## AgAuS in P2$_{1}$/m
r2SCAN+rVV10 results
energy of formation: 0.0 eV/atom

## Li3CaMg2N3 in R3m
DFT-r2SCAN results
density: 2.39 g/cm³
energy above competing phases: 77 meV/atom
cohesive energy: 3.44 eV/atom

## AuGa$_{2}$ in Fm-3m, +2.4% uniaxial strain along [001], other dimensions held
DFT-PBEsol results
phonon-limited resistivity at 300 K: 10 μΩ cm
lab value: unstrained AuGa2 (Fm-3m): resistivity = 13 μΩ cm (295 K, quoted from Jan et al.)

## Ra$_{2}$CuHg in Amm2
DFT-r2SCAN results
density: 7.66 g/cm³
energy above competing phases: 92 meV/atom
cohesive energy: 1.99 eV/atom
states at Fermi level: 0.64 per eV per atom

## double perovskite Ba2ScNbO6 in Fm-3m
DFT-PBE results
calculated least direct gap: 2.74 eV

## Li2HgB2 in P63/mmc
r2SCAN+rVV10 results
net moment: 0.0 μB/atom

## ordered Rb$_{0.5}$Na$_{0.5}$VO$_{3}$ in C2/c
r2SCAN+rVV10 results
density: 3.35 g/cm³
energy above competing phases: -4 meV/atom
cohesive energy: 5.44 eV/atom

## IrPtSi in Pnma, (010) surface
DFT-r2SCAN results
work function: 5.2 eV